crystal  symmetry  case  functional  remark  result  measured
EuAl2Ge  Pnma  -  r2SCAN meta-GGA  -  elastic stiffness constant C44 42.0 GPa; elastic stiffness constant C55 46.1 GPa; elastic stiffness constant C66 58.7 GPa  -
Zr2FeCu  P4/mmm  -  r2SCAN meta-GGA  -  DOS at the Fermi level 0.82 per eV per atom  -
Ag6SeF12  R-3  -  r2SCAN meta-GGA  -  volume 15 Å³/atom  -
Al2SbP  I-42d  -  HSE06+D3  -  volume 24 Å³/atom  -
triclinic NiV2O6  -  -  r²SCAN+U  -  E_hull 0.0 meV per atom; mass density 4.36 g/cm³  -
Cd3ZnO4  Cmmm  electrons  r²SCAN+SOC  The undoped crystal's own electrons and holes change the coefficient by 10 μV/K or more up to 10¹⁸ per cm³ at 300 K, up to 10¹⁹ at 600 K and up to 10¹⁹ at 900 K, and the second set's often at heavier doping and lower temperature too. Those values hang on the gap, and on giving electrons and holes the same relaxation time. r2SCAN usually makes a gap too narrow. HSE06 gives these bands a gap of 0.92 eV  peak thermoelectric power factor per relaxation time at 300 K 1.6 ×10¹⁰ W/(m K² s); peak thermoelectric power factor per relaxation time at 600 K 4.1 ×10¹⁰ W/(m K² s); peak thermoelectric power factor per relaxation time at 900 K 6.9 ×10¹⁰ W/(m K² s)  -
Nb5Si2As  I4/mcm  -  r2SCAN meta-GGA  -  DOS at the Fermi level 0.50 per eV per atom  -
Ca2CmO4  Pbam  -  r2SCAN meta-GGA  -  volume 14 Å³/atom  -
BaF2(111) covered by PtIn2(111)  -  -  r²SCAN+rVV10  -  shortest distance across the interface 2.37 angstrom; dipole-induced potential shift at the interface 1.53 eV  -
Ge2Sn4Se5Te  P3m1  ε_biax = -1% in the (11-20) plane  TPSS  -  energy relative to the unstrained structure 1.364 meV per atom; mean in-plane stress (negative in compression) -0.837 GPa  -
Rh2AuIn2  P4/mbm  -  r2SCAN meta-GGA  -  Rh–In nearest-neighbor distance 2.64 angstrom; Rh–Au nearest-neighbor distance 2.88 angstrom  -
Ga5AlN2As4  P3m1  -  DFT (PBEsol)  -  calculated HOMO-LUMO gap 0.000 eV  -
Pb2ScSbO6  C2/c  -  r²SCAN shifted to the HSE06 gap+SOC  -  direct optical absorption onset E_onset at 1 μm⁻¹ 3.63 eV; calculated absorption onset relative to the band gap 0.06 eV; direct optical absorption onset E_onset at 10 μm⁻¹ 4.22 eV; absorption coefficient at 589 nm from direct transitions 0.00 per μm; theoretical maximum power conversion efficiency of a 0.5 μm thick solar cell from direct absorption 0.8 %  -
Gd2Ge2O7  C2/m  (110) surface plane, slab thickness = 5.5 Å  HSE06 hybrid DFT  -  conduction band minimum below the vacuum level 2.5 eV  -
ZrPtGa  P63/mmc  -  r2SCAN meta-GGA  -  density of states N(E) averaged over approximately EF ± 0.2 eV 0.518 states/eV per atom  -
Ta2O5  P63/mmc  -  r2SCAN meta-GGA  -  electron self-trapping energy 0.11 eV; depth of the electron polaron state below the conduction band minimum 0.77 eV; EST (electron localised on a metal or metalloid) 0.11 eV  -
Ba2Zn3Ga  Fmmm  -  r2SCAN meta-GGA  -  modulus of rigidity 7.0 GPa; Young's modulus E 19.7 GPa; Poisson's ratio ν 0.40; mass density 5.22 g/cm³; hydrostatic bulk modulus 32.0 GPa; universal elastic anisotropy index 4.4  -
Cu2CdGeTe2Se2  C2  F_Te center, in the growth limit that most favours this defect  r²SCAN+rVV10 with HSE06 band edges  further charges may be stable  formation energy (charge +1, Fermi level at VBM) 1.19 eV; formation energy (charge -1, Fermi level at VBM) 2.13 eV  -
Mg2Pt9Bi  P4/mmm  -  r2SCAN meta-GGA  -  lightness (L*) 84; a* (CIELAB colour) 0.00; CIELAB b* (+ yellow, − blue) 3; CIELAB chroma C* 3  -
LaBi2O4Cl  P4/mmm  ε_biax = +1% in the (001) plane  HISS  -  calculated lowest direct bandgap 3.115 eV; hole effective mass mh* harmonically averaged over directions 0.933 m₀; median optical excitation energy 7.985 eV  unstrained LaBi2O4Cl (P21/c): band gap = 2.79 eV (powder, optical absorption edge)
LuCuS2  Pnma  -  r2SCAN meta-GGA  -  average Bader volume per Lu atom 13.6 Å^3; average Bader volume per Cu atom 13.2 Å^3; average Bader volume per S atom 26.0 Å^3  -
Pb5Si3  Cm  on the lattice of Sn5Si3  HSE06 hybrid DFT  -  density of states N(E) averaged over approximately EF ± 0.2 eV 0.065 states/eV per atom  -
FeNbMoO6  P42nm  -  r²SCAN+U  -  mass density 5.51 g/cm³  -
Bi2InS4  R-3m  -  r²SCAN+rVV10  -  net magnetic moment μ 0.0 μB/atom  -
Cu2MgSiS4  I-42m  P_Si center  r²SCAN with HSE06 band edges  -  FWHM at 300 K of the luminescence from hole capture by a centre of charge 0 0.39 eV  -
Sr2GeO4  I4/mmm  -  BEEF-vdW  -  median optical excitation energy 8.800 eV  -
BaPtSeO6  P312  same cell size and shape as BaPtTeO6  G0W0+BSE  -  index of refraction at 589 nm (excitons included) 2.152  -
Sc2RuGaC  P4/mmm  -  r2SCAN meta-GGA  -  abs(CQ) for Ru 236 MHz; highest ν_NQR(Ru) 70.9 MHz; EFG Vzz (Ga) -5.83 ×10²¹ V/m²; (Vxx − Vyy)/Vzz at the Ga site 0.00; abs(CQ) for Ga 24.1 MHz; highest ν_NQR(Ga) 12.1 MHz  -
VPtGe  P21/m  -  r²SCAN+SOC  -  MAE density 0.48 MJ/m³; magnetic anisotropy energy (MAE) 0.13 meV per magnetic atom  -
C8H22Al2F2N2O8P2  P-1  -  r²SCAN and r²SCAN+rVV10  -  total (electronic + ionic) dielectric constant 4  -
LaNiRhGe2  I-4m2  -  r2SCAN meta-GGA  -  PDOS(EF) of lanthanum 5d orbitals per eV per atom of La 0.66; PDOS(EF) of lanthanum 4f orbitals per eV per atom of La 0.075; PDOS(EF) of nickel 3d orbitals per eV per atom of Ni 0.48; PDOS(EF) of rhodium 4d orbitals per eV per atom of Rh 0.54; PDOS(EF) of germanium 4s orbitals per eV per atom of Ge 0.037; PDOS(EF) of germanium 4p orbitals per eV per atom of Ge 0.30  -
In2HfI2Cl4  C2/m  -  r²SCAN+rVV10 shifted to the HSE06 gap  -  direct optical absorption onset E_onset at 1 μm⁻¹ 3.35 eV; calculated absorption onset relative to the band gap 0.48 eV; direct optical absorption onset E_onset at 10 μm⁻¹ 3.53 eV; absorption coefficient at 589 nm from direct transitions 0.00 per μm; theoretical maximum power conversion efficiency of a 0.5 μm thick solar cell from direct absorption 1.6 %  -